N2 (P63/mmc): Size of the jump in molar volume (per mole of N2) at the zero-pressure transition between cubic alpha-N2 (Pa-3, also described as P2_13) and hexagonal beta-N2 (P6_3/mmc), beta being the less dense; from the measured pressure slope of the phase boundary and the Clausius-Clapeyron relation | lab-measured | value 0.311 cm3/mol
YTaO4 (P2/c, powder): Room-temperature molar volume of YTaO4 in the fergusonite M phase (C2/c type, given as I2 in the source), about 0.3% smaller than the 44.20 cm3/mol of the P2/c M' phase made by the same route | lab-measured | value 44.08 cm3/mol
TiN (Fm-3m, powder, 298 K): Molar volume (per mole of Ti) at 298 K of rock-salt TiN with C on 20.0% and N on 73.8% of the anion sites, up from 11.48 cm3/mol for nearly pure TiN | lab-measured | value 11.62 cm3/mol